Simulation summary

Y3InO (I4/mmm) by r²SCAN -> bare Drude plasma energy 2.23 eV, minimum Drude plasma frequency over polarization directions 1.79 eV, lowest plasmon frequency 8.63 eV, localised surface plasmon Q factor (−ε_1/ε_2) for 633 nm light 0.28, percentage of solar radiation absorbed by an opaque slab 48 %, T_lum (film thickness 10 nm) 38 %
Co2Pt7 (Fmmm) by r²SCAN -> Bader partial charge averaged over Co sites 0.73 e, Bader partial charge averaged over Pt sites -0.21 e
Co5RhPt2 (No. 107) by r²SCAN -> abs(m_spin) on Co (SOC) 2.17 μ_B, abs(m_spin) on Rh (SOC) 0.95 μ_B, abs(m_spin) on Pt (SOC) 0.40 μ_B, total spin mag. moment incl. SO coupling 11.97 μB per formula unit
ordered InP0.25As0.5Sb0.25 (No. 115) by r²SCAN -> bulk modulus B 55 GPa
MgBeO2 (No. 33), v_Mg defect, under the most favorable growth conditions for the defect by r2SCAN with HSE06 band edges -> formation energy (E_F = E_g/2) 0.91 eV
YFeRuB2 (No. 119) by r²SCAN -> V_zz(Y) -8.87 ×10²¹ V/m², asymmetry parameter η of the Y EFG tensor 0.00, V_zz(Fe) 3.24 ×10²¹ V/m², asymmetry parameter η of the Fe EFG tensor 0.00, V_zz(Ru) 4.60 ×10²¹ V/m², asymmetry parameter η of the Ru EFG tensor 0.00
Cu2CdGeTe3Se (No. 8) by HSE06+D3 -> magnetic moment 0.00 μB per atom
Y3IrO6 (R-3), interstitial Y, in the growth that favours it most by r2SCAN with HSE06 band edges -> formation energy E_f of the defect with charge +3 for a Fermi level at the top of the valence band 3.39 eV, formation energy E_f of the defect with charge +2 for a Fermi level at the top of the valence band 3.56 eV, formation energy E_f of the defect with charge +1 for a Fermi level at the top of the valence band 4.21 eV, formation energy E_f of the defect with charge 0 for a Fermi level at the top of the valence band 5.09 eV, formation energy E_f of the defect with charge -1 for a Fermi level at the top of the valence band 6.59 eV
cerium tritelluride (No. 63) by r2SCAN+rVV10 -> occupied Te 5p band center relative to the Fermi level -2.77 eV
magnesium telluride (No. 225), pressure: 1 GPa by SCAN -> average volume per atom 25.7 A^3/atom [experimental value: MgTe (P63mc) at ambient pressure: volume = 32.42 Å³/atom (diffraction)]
MgZnSeS (No. 160) by HSE06 -> optical dielectric constant 4.79, refr. index 2.19, optical anisotropy Δn 0.057, below-bandgap Fresnel reflectance 0.139, optical polarizability 12.1 Å³ per formula unit
Co5Ni2Si2Ge2 (No. 156), under uniaxial strain of +2% in the [11-20] direction, other dimensions fixed by PBEsol -> electronic density of states near the Fermi level (within about 0.4 eV) 0.938 states/eV per atom, degree of spin polarisation around E_F -9.17 %, largest atomic spin magnetic moment 0.328 μ_B, uniaxial tensile stress (negative in compression) 6.098 GPa
ScHf4In5 (No. 123), neutral N_i defect, supercell size: 40 atoms by r²SCAN -> electronic density of states near the Fermi level (within about 0.4 eV) 0.634 states/eV per atom
RbCa2NpO6 (No. 146), Mössbauer signal from 237Np nuclei by r²SCAN -> isomer shift at Np nuclei (NpAl2 standard) -82 mm/s, neptunium nuclear quadrupole coupling e²Qq 15.08 mm/s, V_zz(Np) 7.71 ×10²¹ V/m², asymmetry parameter η of the Np EFG tensor 0.00
RbK2TbV2O8 (No. 164), (01-11) face, a half layer of Rb termination above KO, from the bulk band edges by HSE06 (remark: 4f levels left out) -> CBM depth below vacuum 0.98 eV
Sr2LaMn3O9 (C2/c) by HSE06 -> largest absolute integrated magnetization in any Mn atomic sphere 3.06 μ_B